According to PBEsol+DMFT, NbCoP (P$\bar{6}$2m) has a Sommerfeld coefficient γ of 5.943 mJ/(mol K²).
According to PBEsol+DMFT, Sr2Ni4Si3 (I-4m2) (on the lattice of Sr2Pt4Si3) has a Sommerfeld coefficient γ of 34.578 mJ/(mol K²).
According to PBEsol+DMFT, ZrMn4Cu (F-43m) has a Sommerfeld coefficient γ of 25.662 mJ/(mol K²).
According to PBEsol+DMFT, Ni3AgN (Pm-3m) (-3% biaxial strain in the (001) plane) has a Sommerfeld coefficient γ of 25.465 mJ/(mol K²).
At the PBEsol+DMFT level, Ba$_2$CuSe$_3$ (Immm) shows a Sommerfeld coefficient γ of 1.962 mJ/(mol K²).
At the PBEsol+DMFT level, TiVPtS$_6$ (Cm) (-3% biaxial strain in the (010) plane) shows a Sommerfeld coefficient γ of 34.182 mJ/(mol K²).
According to PBEsol+DMFT, YRhCd$_4$ (F$\bar{4}$3m) has a Sommerfeld coefficient γ of 0.330 mJ/(mol K²).
According to PBEsol+DMFT, RhSn$_2$ (Cmce) (-2% uniaxial strain along [100]) has a Sommerfeld coefficient γ of 1.956 mJ/(mol K²).
At the PBEsol+DMFT level, LaNiGa$_3$ (I$\bar{4}$m2) shows a Sommerfeld coefficient γ of 6.430 mJ/(mol K²).
According to PBEsol+DMFT, Co$_3$PtN (Pm$\bar{3}$m) (-1% biaxial strain in the (001) plane) has a Sommerfeld coefficient γ of 89.35 mJ/(mol K²).
According to PBEsol+DMFT, VIr3 (I4/mmm) has a Sommerfeld coefficient γ of 7.796 mJ/(mol K²).
At the PBEsol+DMFT level, Cr$_2$AlC (chromium aluminium carbide) (C2/m) shows a Sommerfeld coefficient γ of 21.992 mJ/(mol K²). Experiment gives Cr2AlC (P63/mmc) a Sommerfeld coefficient of 17.16 mJ/(mol K²) (on a polycrystal).
According to PBEsol+DMFT, VPd$_2$Ag (P4/mmm) has a Sommerfeld coefficient γ of 12.428 mJ/(mol K²).
According to PBEsol+DMFT, VSb$_2$ (vanadium diantimonide) (I4/mcm) (-1% biaxial strain in the (110) plane) has a Sommerfeld coefficient γ of 10.017 mJ/(mol K²).
According to PBEsol+DMFT, ScRhNiIn (Imm2) has a Sommerfeld coefficient γ of 8.612 mJ/(mol K²).
According to PBEsol+DMFT, Re$_2$MoS$_4$Se$_2$ (P$\bar{6}$m2) has a Sommerfeld coefficient γ of 15.561 mJ/(mol K²).